## tetragonal Y2AgCu intermetallic in #123
PBEsol results
bulk modulus B0: 77 GPa

## La(CN2)Cl in P21/m
r²SCAN results
bulk modulus B0: 82 GPa

## tetragonal TiVW2 intermetallic in #123
PBEsol results
bulk modulus B0: 227 GPa

## monoclinic GeSi2O6 in #5
r²SCAN results
bulk modulus B0: 42 GPa

## orthorhombic CoAs (cobalt arsenide) in #62
PBEsol results
bulk modulus B0: 180 GPa
lab value: bulk modulus 123 GPa (MnP-type orthorhombic, high-pressure diffraction)

## triclinic potassium osmium oxide (KOs2O6) in #2
r²SCAN results
bulk modulus B0: 103 GPa
lab value: KOs2O6 (Fd-3m): bulk modulus 154 GPa (295 K, synchrotron powder XRD in a diamond anvil cell to 32.5 GPa)

## tetragonal Ti2FeCu9 intermetallic in #123
PBEsol results
bulk modulus B0: 154 GPa

## benavidesite (Pb4MnSb6S14)
r²SCAN results
bulk modulus B0: 28 GPa